Computed values

compound  symmetry  case  method  remark  result  experiment
Sc3RuPt2Ge3  Amm2  -  DFT (r2SCAN)  -  CIELAB lightness L* 73; colour parameter a* 2; CIE b* -1; C* 2  -
SrLaAgTe2S  Cmcm  -  HSE06 with spin–orbit coupling  -  Seebeck coefficient α at 900 K without doping -34 uV/K  -
CCl3F3Si  C2/m  at 3 gigapascals  DFT (LDA)  -  calculated minimum direct band gap 5.898 eV  -
CdSnSSe  R-3m  -  HSE03  -  volume per atom 24 Å3/atom  -
CdPdO3  R-3  -  DFT (r2SCAN)  -  conduction-band density-of-states effective mass 5.4 m_e; effective density of states for electrons at T = 300 K 3.2e+20 cm⁻³; energy of the next conduction band above the lowest one 0.39 eV; hole effective mass mh* 1.9 m_e; effective hole mass for density of states calculations 6.5 m_e; effective valence band density of states (300 K) 4.1e+20 cm⁻³  -
La5RuSi2  Pbam  -  DFT (r2SCAN)  -  lanthanum 5d occupation number per atom 2.1; occupied La 5d band centre relative to EF -1.75 eV; lanthanum 4f occupation number per atom 0.2; occupied La 4f band centre relative to EF -1.45 eV; ruthenium 4d occupation number per atom 7.4; occupied Ru 4d band centre relative to EF -2.23 eV  -
orthorhombic CaTiO3  Pnma  (001) surface  DFT (r2SCAN)  -  E_vac − E_VBM 6.4 eV  -
Rb2NbSe2S  C2/m  -  r²SCAN+rVV10  -  convex hull distance ΔE_hull 34 meV atom⁻¹; atomization energy per atom 4.15 eV per atom; crystal density 3.71 g/cm^3  -
YbAgF4  I4/mcm  -  DFT (r2SCAN)  -  principal component of the electric field gradient at the silver site 9.45 ×10²¹ V/m²; Ag quadrupolar asymmetry parameter ηQ 0.54; principal component of the electric field gradient at the fluorine site -3.89 ×10²¹ V/m²; F quadrupolar asymmetry parameter ηQ 0.04  -
epsilon-iron monosilicide  P213  -  DFT (r2SCAN)  -  crystal density 6.35 g/cm^3; E_compound − E_competing phases -18 meV atom⁻¹; atomization energy per atom 4.94 eV per atom; DOS at EF 0.33 per eV per atom  density 6.1 g/cm³
(40-1) SrAs2O4 surface  C2  top layer As, then O, O, O, As, Sr, O and As  r²SCAN+rVV10  -  surface energy σ 0.3 J/m²  -
Ti3Ru3AsP2  Pnma  -  r²SCAN+rVV10  -  enthalpy of formation -1.0 eV per atom  -
Ba2Cu2O5  Pna21  free holes  r²SCAN with spin–orbit coupling  The undoped crystal's own electrons and holes change the coefficient by 10 μV/K or more up to 10¹⁹ per cm³ at 900 K, and the second set's often at heavier doping and lower temperature too. Those values, of which some even have their sign reversed, hang on the gap, and on giving electrons and holes the same relaxation time. r2SCAN usually makes a gap too narrow; The holes are so heavy that they may hop rather than move in bands, which the calculation assumes  maximum power factor divided by relaxation time at 300 K 6.2 ×10¹⁰ W/(m K² s)  -
TiCu5  Cmmm  -  DFT (r2SCAN)  -  titanium 3d occupation number per atom 3.0; occupied Ti 3d band centre relative to EF -2.29 eV; copper 3d occupation number per atom 9.7; occupied Cu 3d band centre relative to EF -3.32 eV  -
Sr3LaSe4  Cmmm  -  hybrid DFT (HSE06)  -  calculated energy gap 0.0 eV  -
ScPd2Al  P63/mmc  -  DFT (r2SCAN)  -  scandium 3d occupation number per atom 1.7; occupied Sc 3d band centre relative to EF -2.23 eV; palladium 4d occupation number per atom 9.3; occupied Pd 4d band centre relative to EF -3.64 eV; aluminum 3p occupation number per atom 2.2; occupied Al 3p band centre relative to EF -3.11 eV  -
Ba2Sb3  P21/c  (021) surface  r²SCAN+rVV10  perhaps lowered by a distortion  surface energy σ 0.5 J/m²  -
trimagnesium dinitride  P63/mmc  -  DFT (LDA)  -  calculated energy gap 1.5 eV  Mg3N2 (Ia-3): band gap 2.8 eV
La2C  R-3m  -  r²SCAN+rVV10  -  maximum ρλ over the transport axes 33.7 ×10⁻¹⁶ Ω m²  -
YAu2Zn6  P4/mmm  -  DFT (r2SCAN)  -  abs. cross section per particle volume (small sphere in water, 400–700 nm) 13 μm²/μm³; abs. cross section per particle volume (small sphere in water, 700–1350 nm) 3.6 μm²/μm³  -
C15 Laves phase BaRh2  -  -  DFT (r2SCAN)  -  volume per atom 20 Å3/atom  -
CsMn(PO4)2  C2/m  -  r²SCAN+U  -  mean net atomic charge of Cs from Bader analysis 0.93 e; mean net atomic charge of Mn from Bader analysis 2.15 e; mean net atomic charge of P from Bader analysis 3.88 e; mean net atomic charge of O from Bader analysis -1.35 e  -
Lu2SiO5  P21/c  electrons  r²SCAN with spin–orbit coupling  -  S (300 K, doping 1e+18 cm⁻³) -399 uV/K; S (300 K, doping 1e+19 cm⁻³) -208 uV/K; S (300 K, doping 1e+20 cm⁻³) -66 uV/K  -
Be2SnSiP4  I-4  -  r²SCAN shifted to the HSE06 gap  -  RI at 589 nm (polarization ⊥ c) 3.36; index of refraction for c-polarized light (589 nm) 3.25  -
MgNbVIr3Sb3  Cm  -  DFT (r2SCAN)  -  calculated energy gap 0.4 eV  -
CaLiGa3  I-4m2  -  DFT-PBEsol  -  density of states within about 0.4 eV of the Fermi energy 0.355 states/eV per atom  -
double perovskite Ba2MgWO6  Fm-3m  -  revPBE  -  a 8.238 Å  a = 8.099 Å (powder X-ray diffraction)
Rb2LiRhBr6  P-3m1  +2% strain applied along the [11-20] axis  DFT-PBEsol  -  volume per atom 30 Å3/atom  -
chalcopyrite magnesium silicon diphosphide  I-42d  -  WC  -  volume per atom 21 Å3/atom  volume 20.65 Å³/atom (diffraction)
AuScAs2O7  C2  -  DFT (r2SCAN)  -  elastic stiffness constant C11 152 GPa; elastic stiffness constant C12 44.4 GPa; elastic stiffness constant C13 79.3 GPa; elastic stiffness constant C22 130 GPa; elastic stiffness constant C23 84.8 GPa; elastic stiffness constant C33 153 GPa  -
Er2H2I3Cl  P3m1  -  r²SCAN+rVV10  -  effective mass of electrons in the (001) plane 1.3 m_e; me* along c 0.81 m_e  -
Sm3AgSiS7  P63  at 600 K  DFT (r2SCAN)  -  median phonon mean free path for heat conduction 12 nm; median vg (heat carriers) 2.3 km s⁻¹; median lifetime of the phonons responsible for heat conduction 5.8 ps  -